a learned potential, harmonic, on a structure that the potential relaxed and DFT didn't run on BiNbO4 in #36 finished: MLIP-predicted lowest ω_opt(Γ) (< 0 if imaginary) = -153 1/cm, MLIP highest zone-center phonon frequency without the non-analytical correction = 889 1/cm, lowest cell-doubling zone-boundary phonon frequency (MLIP, imaginary modes shown as negative) = -130 1/cm, imaginary soft-mode frequency from an ML potential (most negative value, 0 if none) = -153 1/cm, maximum phonon frequency (machine-learning potential) = 976 1/cm; vs expt.: BiNbO4 (Pnna): highest zone-centre phonon 894 cm⁻¹ (powder, Raman scattering at room temperature)
PET-OMat, harmonic, on a structure that the potential relaxed and DFT didn't run on CrAu7Bi in #12 finished: MLIP-predicted lowest ω_opt(Γ) (< 0 if imaginary) = 3 1/cm, MLIP highest zone-center phonon frequency without the non-analytical correction = 176 1/cm, lowest cell-doubling zone-boundary phonon frequency (MLIP, imaginary modes shown as negative) = -1 1/cm, maximum phonon frequency (machine-learning potential) = 178 1/cm
PET-MAD, harmonic, on a structure that the potential relaxed and DFT didn't run on Cu2Se3 in #10 finished: MLIP-predicted lowest ω_opt(Γ) (< 0 if imaginary) = 21 1/cm, MLIP highest zone-center phonon frequency without the non-analytical correction = 271 1/cm, lowest cell-doubling zone-boundary phonon frequency (MLIP, imaginary modes shown as negative) = 13 1/cm, imaginary soft-mode frequency from an ML potential (most negative value, 0 if none) = 0 1/cm, maximum phonon frequency (machine-learning potential) = 271 1/cm, average phonon frequency from a machine-learning interatomic potential = 142 1/cm
PET-OMat, harmonic, on a structure that the potential relaxed and DFT didn't run on CuSc2O3(TeO3) in #14 finished: MLIP-predicted lowest ω_opt(Γ) (< 0 if imaginary) = 46 1/cm, MLIP highest zone-center phonon frequency without the non-analytical correction = 693 1/cm, lowest cell-doubling zone-boundary phonon frequency (MLIP, imaginary modes shown as negative) = 31 1/cm, imaginary soft-mode frequency from an ML potential (most negative value, 0 if none) = 0 1/cm, maximum phonon frequency (machine-learning potential) = 732 1/cm, average phonon frequency from a machine-learning interatomic potential = 323 1/cm